Pd2In2Sn intermetallic [Pmmn] was studied in r²SCAN, where its elastic modulus c44 equals 38.0 GPa, its elastic modulus c55 equals 39.1 GPa and its elastic modulus c66 equals 24.3 GPa. Gadolinium-155 Mössbauer spectra of rubidium gadolinium iron oxide RbGdFeO3 [P21/m] was studied in r²SCAN, where its Gd Mössbauer isomer shift with respect to a source in SmPd3 equals 0.54 mm/s, its quadrupolar coupling constant at the Gd nucleus equals 8.86 mm/s, its electric field gradient V_zz at Gd equals 20.1 ×10²¹ V/m² and its asymmetry parameter of the electric field gradient at Gd equals 0.98. Within GGA-PBEsol, a neutral F-site vacancy (site 4 of 4) in InNH5OF4 [P-1] (24 atoms/cell) is found to have a cell spin magnetic moment of 0.978 μB and a largest single-site spin moment (m_max) of 0.233 μB. Within r²SCAN, Hf2TiFe intermetallic [Imm2] is found to have a Ti spin moment magnitude (with SOC) of 0.28 μB and a Fe spin moment magnitude (with SOC) of 1.29 μB. the strontium copper germanide Sr2CuGe [R3m] was studied in HSE, where its DOS near E_F (about ±0.2 eV) equals 0.566 states/eV per atom and its average Fermi velocity equals 3.888 10⁵ m/s. the potassium praseodymium holmium telluride K3Pr2HoTe6 [C2/m] was studied in r2SCAN+rVV10 shifted to the HSE06 gap (remark: 4f levels left out), where its calculated absorption onset energy minus bandgap equals 0.80 eV, its photon energy at which the direct absorption coefficient reaches 10 μm⁻¹ equals 2.80 eV, its direct optical absorption coefficient α at λ = 589 nm equals 0.00 per μm and its limiting efficiency of a 0.5-micrometre-thick solar cell based on the direct absorption spectrum equals 6.1 %. Within HSE, the terbium indium fluoride TbInF4 [P3m1] (remark: 4f levels left out) is found to have a calculated band-gap energy of 3.50 eV. RhPdZn6 [P4/mmm] was studied in r²SCAN, where its formation energy equals -0.35 eV/atom. Within r2SCAN-L, Ba4N2BrI [R-3m] is found to have a CBM effective mass of 0.60 mₑ. The (010) face of hafnium zirconium cobalt silicide HfZrCoSi2 [C2/m] (slab thickness = 5.8 Å) was studied in BEEF-vdW, where its electron work function equals 4.34 eV. Within r2SCAN+rVV10, antimony-121 Mössbauer spectra of strontium antimonide Sr5Sb4 [Cmce] is found to have a mean IS (vs. InSb) of 1.11 mm/s. Ti2VCo3 [P-3m1] was studied in r²SCAN, where its imaginary part of the dielectric constant due to interband transitions at 3 eV equals 32 and its imaginary part of the dielectric constant due to interband transitions at 5 eV equals 11. the strontium yttrium silver sulfide SrYAgS3 [P21/m] was studied in r²SCAN, where its highest polar longitudinal optical phonon frequency equals 308 cm^-1. Ti2Se2S [R-3m] was studied in r2SCAN+rVV10, where its electric field gradient V_zz at S equals -1.14 ×10²¹ V/m², its asymmetry parameter of the electric field gradient at S equals 0.00, its S quadrupolar coupling constant C_Q (absolute value) equals 1.91 MHz and its highest ν_NQR(S) equals 0.953 MHz. Within vdW-DF-C09, cesium silver bismuth chloride double perovskite (biaxially strained by -1.5% in the (001) plane) is found to have a volume of 30.2 Å^3/atom. In experiments on unstrained Cs2AgBiCl6 (Fm-3m), the volume is 31.43 Å³/atom (293 K, diffraction). Within r²SCAN, La2CuAu intermetallic [Pmn21] is found to have an elastic modulus c11 of 89.5 GPa, an elastic modulus c12 of 45.7 GPa, an elastic modulus c13 of 49.4 GPa, an elastic modulus c22 of 80.6 GPa, an elastic modulus c23 of 56.9 GPa and an elastic modulus c33 of 90.6 GPa.